DFT results

Y3Ni2Ge3 (Cmcm, #63) was studied in r²SCAN, where its volume equals 19 Å³/atom. B2 AuZn (-0.8% equibiaxial strain in (001)) was studied in GGA-PBEsol, where its volume equals 15 Å³/atom. Experimentally, unstrained AuZn (Pm-3m) has a volume of 16.23 Å³/atom (diffraction).